Crystal  Space group  experiment  Functional  Bulk modulus [GPa]
wurtzite cadmium telluride  P6<sub>3</sub>mc, #186  CdTe (F-43m): bulk modulus 42.4 GPa  optB88-vdW  37
CoMnTaTi  P4mm, #99  -  DFT-r2SCAN  204
C40 chromium disilicide  -  bulk modulus 172 GPa (single crystal)  DFT-r2SCAN  216
AlCaCu<sub>2</sub>Si  Imm2, #44  -  DFT-r2SCAN  88
Cr<sub>2</sub>S<sub>2</sub>Se<sub>2</sub>Zn  F-43m, #216  -  DFT-r2SCAN  85
BaLa<sub>2</sub>Se<sub>5</sub>Zn  I4/mcm, #140  -  DFT-PBEsol  54
Sc<sub>5</sub>SeSn<sub>3</sub>  P6<sub>3</sub>/mcm, #193  -  DFT-r2SCAN  79
AsCaSe<sub>3</sub>  P1, #1  -  r2SCAN+rVV10  26
CoLa<sub>2</sub>Si<sub>3</sub>  P6/mmm, #191  -  DFT-r2SCAN  85
bismuth pyrotitanate  Fd-3m, #227  -  DFT-r2SCAN  190
Mg<sub>2</sub>O<sub>3</sub>Sr  P-3m1, #164  -  PET-OMAD-S (machine-learned potential)  125
type-I clathrate Ba<sub>4</sub>Si<sub>23</sub>  -  bulk modulus 67 GPa (Type I clathrate, finite strain F-f fit, ethanol-methanol pressure medium, high-pressure neutron diffraction)  DFT-r2SCAN  81